First-principles data

Calculations on MnNa$_{2}$O$_{2}$ in C2/c with r2SCAN+U yield an occupation n_3d per Mn atom of 5.2, an occupied Mn 3d band center relative to the valence band maximum of -2.22 eV, an occupation n_2p per O atom of 5.3 and an occupied O 2p band center relative to the valence band maximum of -2.57 eV. With r2SCAN+rVV10 with HSE06 band edges, we obtain for a Te self-interstitial (Te$_{i}$) in α-MoTe$_{2}$ (in the growth limit that most favours this defect) (remark: further charges may be stable) a formation energy for E$_{F}$ in the middle of the band gap of 4.03 eV. Calculations on rock-salt LaTe with r2SCAN yield a B$_{0}$ of 58 GPa. In the lab, it shows a bulk modulus of 60.6 GPa. Calculations on an Ag(100) (Fm$\bar{3}$m)/GeO$_{2}$(100) (P4$_{2}$/mnm) junction with r2SCAN+rVV10 yield a shortest interatomic distance across the interface of 2.35 Å and a dipole potential step across the interface of -1.17 eV. Calculations on the monolayer MoSSe (Se side down)/NiSi$_{2}$(110) interface with r2SCAN+rVV10 with HSE06 band edges (remark: this method failed a lab check: a barrier's change between two contacts, against spectra) yield a φ$_{Bn}$ of 1.20 eV and a φ$_{Bp}$ of 0.744 eV. Calculations on InHgBa$_{4}$ in P4/mmm with r2SCAN yield a resistivity × MFP, worst axis of 124 ×10⁻¹⁶ Ω m² and a transport spin polarisation of -7 %. Calculations on C$_{22}$H$_{22}$CoN$_{8}$O$_{6}$S$_{2}$ in P$\bar{1}$ with r2SCAN+rVV10 yield a dE_g/dP of -17.2 meV/GPa, a calculated bandgap volume deformation potential α$_{V}$ of 0.20 eV, a calculated a$_{V}$ (lowest direct gap) of 0.20 eV, a d ln μ/d ln V of the magnetic moment μ of -0.02 and a bulk modulus under hydrostatic loading of 11.6 GPa. With HSE06+D3, we obtain for TaPbSe$_{2}$ in P$\bar{6}$m2 a heat of formation of -0.78 eV/atom. With r2SCAN+rVV10, we obtain for Tl$_{2}$CsIF$_{2}$ in P2$_{1}$/m an E(VB) − E(VB−1) of 0.11 eV. Calculations on the Mg$_{3}$Rb$_{4}$H$_{10}$(110) surface in Cmce (top layer Rb, then MgH$_{2}$, from the bulk band edges) with r2SCAN yield a surface IP of 4.58 eV. Calculations on a Pt(111) (Fm$\bar{3}$m)/NbO$_{2}$(101) (I4$_{1}$/a) junction with r2SCAN+rVV10 yield a shortest interatomic distance across the interface of 2.06 Å and a dipole potential step across the interface of 2.28 eV. Calculations on Al$_{2}$Er$_{3}$ in P4$_{2}$/mnm with r2SCAN yield an Er-projected mean phonon frequency of 84 cm^-1 and an Al-projected mean phonon frequency of 226 cm^-1. Calculations on Ba$_{4}$AsSe$_{2}$I in P2/m with r2SCAN yield a r2SCAN band gap without spin-orbit coupling of 0.58 eV. With r2SCAN, we obtain for Ca3GaGe2 in Pnma an average Bader volume of Ca of 15.9 Å^3, an average Bader volume of Ga of 26.7 Å^3 and an average Bader volume of Ge of 39.6 Å^3. With r2SCAN, we obtain for MgRh5Al6 in Immm an interband contribution to ε$_{2}$ at 3 eV of 8.4 and an interband contribution to ε$_{2}$ at 5 eV of 6.8. Calculations on AlNiCoSc$_{2}$ in Imm2 with r2SCAN yield a N_3d(E$_{F}$) of Sc in states/(eV·Sc atom) of 0.65, a N_3d(E$_{F}$) of Co in states/(eV·Co atom) of 0.71, a N_3d(E$_{F}$) of Ni in states/(eV·Ni atom) of 0.36 and a N_3p(E$_{F}$) of Al in states/(eV·Al atom) of 0.54. With OFR2, we obtain for Cu$_{3}$V in Pmmn (remark: doubtful: it includes the strain energy of another functional's geometry) a heat of formation of 0.14 eV/atom. With PBEsol, we obtain for ferberite (FeWO4) in P2/c a cell length a of 4.646 Å, a b-axis lattice constant of 5.647 Å, a unit-cell parameter c of 4.918 Å and a lattice angle β of 89.33 deg. Measurements on it find a = 4.742, b = 5.722, c = 4.971 Å (synchrotron powder XRD, on the paper's own axes). Calculations on C$_{11}$H$_{18}$N$_{2}$O$_{3}$S$_{2}$ in P$\bar{1}$ with r2SCAN+rVV10 yield an E(VB) − E(VB−1) of 0.05 eV. With r2SCAN + SOC, we obtain for Rb3BiSe3 in P213 a valence-band spin splitting of 17 meV, a SOC-induced conduction-band spin splitting of 6 meV and a spin-splitting coefficient α$_{CB}$ of 0.12 eV Å. Calculations on In$_{4}$Ti$_{5}$ in I4/mmm with r2SCAN yield a maximum integrated spin magnetization within an atomic sphere of 0.65 μB. With SG4, we obtain for CuMoVTi in F$\bar{4}$3m a softest optical mode frequency at q = 0 (negative if unstable) of 191.2 cm^-1. Calculations on ZnNb$_{4}$ in C2/m with r2SCAN yield an average Bader volume of Nb of 17.6 Å^3 and an average Bader volume of Zn of 16.4 Å^3. With r2SCAN+rVV10, we obtain for CaPO3F·2H2O in P-1 an rms vibrational amplitude of calcium along a single axis at T = 0 K of 0.050 Å, an rms vibrational amplitude of hydrogen along a single axis at T = 0 K of 0.141 Å, an rms vibrational amplitude of phosphorus along a single axis at T = 0 K of 0.045 Å, an rms vibrational amplitude of oxygen along a single axis at T = 0 K of 0.068 Å and an rms vibrational amplitude of fluorine along a single axis at T = 0 K of 0.071 Å. Calculations on Bi$_{3}$TiCa in Pbcm with r2SCAN+rVV10 yield an average net Bader charge per Ca atom of 1.38 e, an average net Bader charge per Ti atom of 1.18 e and an average net Bader charge per Bi atom of -0.86 e. Calculations on a sheet of PdSnSe4 in C2/m (1 layer) with HISS yield a surface IP of 6.46 eV. With r2SCAN+U, we obtain for NiSO$_{4}$ in Cmcm (300 K) a lattice thermal conductivity (κ$_{l}$) along [100] of 13 W/m·K, a κ$_{L}$ along b of 9.6 W/m·K and a κ$_{L}$ along c of 9.3 W/m·K. With r2SCAN, we obtain for GaRu$_{5}$Sc$_{2}$Si$_{2}$ in P4/mbm an occupation n_4p per Ga atom of 2.2, a normalized first moment of the occupied Ga 4p projected density of states about E$_{F}$ of -3.03 eV, an occupation n_3p per Si atom of 2.6 and a normalized first moment of the occupied Si 3p projected density of states about E$_{F}$ of -4.20 eV. With r2SCAN+rVV10, we obtain for NbS2Cl2 in C2/m an intralayer electron effective mass of 1.8 m₀, an electron effective mass m$_{n}$* (density of states) of 3.0 m₀, an effective density of states for electrons at room temperature of 1.3e+20 cm^-3, an energy distance from the lowest conduction band to the next of 0.44 eV, a hole effective mass of 2.4 m₀ and an in-plane m$_{h}$* of 3.9 m₀. With r2SCAN, we obtain for Ti2O(PO4)2 in C2/m (at 600 K) a lattice thermal conductivity κ$_{L}$ of an individual 100 nm crystallite along the a axis of 2.1 W/m·K, a κ$_{L}$ ∥ b (within one 100 nm grain) of 3.7 W/m·K and an intragrain lattice thermal conductivity along c for a grain size of 100 nm of 1.7 W/m·K. Calculations on Ni3AlSi2 in P4/mmm (at 2.5 GPa) with rSCAN yield a calculated band gap E$_{g}$ of 0.00 eV. Calculations on Ru$_{5}$Nb$_{2}$B$_{2}$Sb in P4/mbm with r2SCAN yield a R at λ = 450 nm of 54 %, a R at λ = 550 nm of 54 %, a R at λ = 633 nm of 55 % and a R at λ = 650 nm of 54 %.